When Ba15 Ca1 O48 Ti12 Zr4 (R3m, #160) is calculated with HSE, the net magnetic moment μ is 0.00 μB/atom.

We ran HSE on F5 V1 Zn1 (C2/c, #15) and found that its largest unsigned sphere-projected magnetic moment among vanadium sites is 1.52 μB.

When cubic SiGe(110) with an orthorhombic SrSn(111) overlayer is calculated with r²SCAN+rVV10 (remark: this method failed a lab check: work of separation), the work of interfacial separation is 1.51 J m⁻².

When Cu1 Mg1 O7 P2 (C2, #5) is calculated with r²SCAN, the hole band mass in a direction inclined at 2° to [100] is 10 m0, the hole effective mass along the b axis is 12 m0 and the hole effective mass at 2° from the c* axis is 44 m0.

We ran HSE06 with spin–orbit coupling on the junction between Al0.0625Ga0.9375P0.6875Sb0.3125 and AlAs, pseudomorphic on GaAs(001) and found that its VBM of Al0.0625Ga0.9375P0.6875Sb0.3125 relative to AlAs is 0.755 eV, its calculated band gap E_g of Al0.0625Ga0.9375P0.6875Sb0.3125 is 1.461 eV and its calculated band gap E_g of AlAs is 1.971 eV.

We ran r²SCAN+rVV10 on Ag1 Cd1 Cs1 Te2 (I-4m2, #119) and found that its in-plane (ab) hole effective mass is 0.63 m0 and its hole effective mass along the c axis is 12 m0.

When ordered Zr0.5Ti0.5Sb (P2_1, #4) is calculated with r²SCAN, the ħω_p is 3.49 eV, the v_F,rms is 4.49 ×10⁵ m/s, the product of resistivity and mean free path is 18.8 ×10⁻¹⁶ Ω m², the minimum unscreened plasma frequency is 3.45 eV, the largest intraband plasma frequency is 3.53 eV and the product of bulk resistivity and mean free path (ρ_0λ) along the optimal axis is 18.2 ×10⁻¹⁶ Ω m².

Experimentally, CsSCN (Pnma) has a bulk modulus of 13.2 GPa (adiabatic). We ran revPBE+D3, Reuss's bound, as under hydrostatic pressure on CsSCN (Pnma) and found that its K_0 is 10 GPa.